First-principles data

monoclinic Cu10InSn in C2/m was studied in DFT-r2SCAN, where its lowest optical phonon at the zone centre (negative if imaginary) equals 45.14 cm⁻¹. Ba2NbMoN5 in Cmc21 was studied in DFT-r2SCAN, where its distance to the next valence band equals 0.12 eV. triclinic C15H10Cl3HgN3O in P-1 was studied in r²SCAN+rVV10, where its energy above hull equals 275 meV/atom, its cohesive energy equals 5.01 eV/atom, its density equals 2.45 g/cm³ and its formation energy with spin-orbit coupling equals -0.132 eV/atom. tetragonal VNbTaO6 in P42nm (nonmagnetic calculation) was studied in rSCAN, where its theoretical band gap equals 0.0 eV. Li_{Ta} in ferroelectric LiTaO3 in R3c was studied in r²SCAN with HSE06 band edges, where its transition level above valence band (0/-4) equals 1.94 eV and its transition level below conduction band (0/-4) equals 3.45 eV. Within r²SCAN with spin–orbit coupling, electron carriers in monoclinic Sr2SnSbP in P21/m (remark: The undoped crystal's own electrons and holes change the coefficient by 10 μV/K or more up to 10¹⁸ per cm³ at 900 K, and the second set's often at heavier doping and lower temperature too. Those values hang on the gap, and on giving electrons and holes the same relaxation time. r2SCAN usually makes a gap too narrow. HSE06 gives these bands a gap of 0.83 eV) is found to have a Seebeck coefficient at 300 K (doping 1e+18 per cm³) of -337 μV/K, a Seebeck coefficient at 300 K (doping 1e+19 per cm³) of -155 μV/K, a Seebeck coefficient at 300 K (doping 1e+20 per cm³) of -46 μV/K and a Seebeck coefficient at 300 K (doping 1e+21 per cm³) of -46 μV/K. Within RS-DDH, Va_{Nb} (q = 0) in double perovskite Ca2AlNbO6 (40-atom simulation cell) is found to have a theoretical widest gap near the Fermi level of 2.347 eV, a theoretical gap between filled and empty levels of 0.000 eV, a net spin moment of the cell of 5 μB and a largest spin moment on one atom of 0.697 μB. As measured, LuZn (Pm-3m) has a = 3.491 Å (diffraction). Within DFT-PBEsol, B2 LuZn is found to have a density of 9.882 g/cm³, a mean distance to the nearest neighbour of 2.971 Å, a lattice constant a of 3.431 Å and a mean distance from the Lu site to its 8 nearest neighbours of 2.971 Å. orthorhombic CaB5O7F3 in Cmc21 was studied in DFT-r2SCAN, where its formation energy equals -2.9 eV per atom. Within DFT-r2SCAN, the 193Ir Mössbauer spectrum of Ti6IrPd in I4/mmm is found to have an isomer shift against Ir metal (Ir) of 2.07 mm/s. tetragonal Ba3VO5 in P4/ncc was studied in r²SCAN+U, where its shear modulus equals 31.7 GPa, its Young's modulus equals 81.9 GPa, its Poisson ratio equals 0.29, its density equals 5.69 g/cm³, its hydrostatic bulk modulus equals 63.9 GPa and its universal anisotropy index equals 0.75. Within DFT-r2SCAN, β-TeO3 is found to have a highest mode slope of 4.0 cm-1/GPa, a highest mode Gruneisen parameter of 0.50, a least Gruneisen parameter of modes from 50 cm-1 of 0.19 and a bulk modulus of 104 GPa. hexagonal Zr6MoSb2 in P-62m was studied in DFT-r2SCAN, where its quadrupole coupling size (Sb) equals 11.8 MHz and its highest NQR line (Sb) equals 3.53 MHz. orthorhombic LaAuGa2 in Cmcm was studied in DFT-r2SCAN, where its quadrupole coupling size (Ga) equals 5.63 MHz and its highest NQR line (Ga) equals 2.82 MHz. cubic Fr2KTbI6 in Fm-3m was studied in r²SCAN+rVV10 shifted to the HSE06 gap (remark: 4f levels left out), where its refractive index at long wavelengths equals 1.85, its electronic permittivity equals 3.42, its refractive index at 589 nm equals 1.90, its Abbe number equals 21, its onset of direct absorption at 1 per μm equals 4.53 eV and its theoretical onset above band gap equals 0.19 eV. Within DFT-PBEsol, tetragonal AgNiP in P4/nmm is found to have a resistivity times mean free path, ρλ (along c) of 10.35 10⁻¹⁶ Ω m². orthorhombic TaCo5 in Cmmm was studied in r²SCAN with spin–orbit coupling, where its spin magnetisation equals 1.07 T. Within DFT-r2SCAN, CsCl-type GdCd in Pm-3m is found to have a permittivity at 633 nm (ε1) of -4.1 and a permittivity at 633 nm (ε2) of 18. Within DFT-r2SCAN, SrNbF6 in C2 is found to have a largest spin moment within a sphere of 0.48 μB. Within DFT-r2SCAN, CuTaF6 in R-3 is found to have a static dielectric constant of 8. Within HSE06+D3, monoclinic C6N4 in P21/c (under 4 GPa) is found to have a longest distance from N to its first shell of neighbours of 1.151 Å and a change in volume of -19.97 %. Within r²SCAN+rVV10, Fd-3m ZrW2(110) on Pmc21 AlGaN2(100) [wurtzite (11-20)] is found to have a shortest distance across of 1.91 Å and an interface dipole of -0.382 eV. triclinic Cs2SbCl4F2 in P-1 was studied in DFT-HSE06, where its sizes of the largest moments within atomic spheres (Sb) equals 0.13 μB and its sizes of the largest moments within atomic spheres (Cl) equals 0.11 μB. tetragonal AgIn5Se4S4 in P-42m (T = 600 K) was studied in r²SCAN+rVV10, where its frequency below which heat is carried in 100 nm grains (50%) equals 35 cm-1 and its frequency below which heat is carried in 100 nm grains (90%) equals 80 cm-1.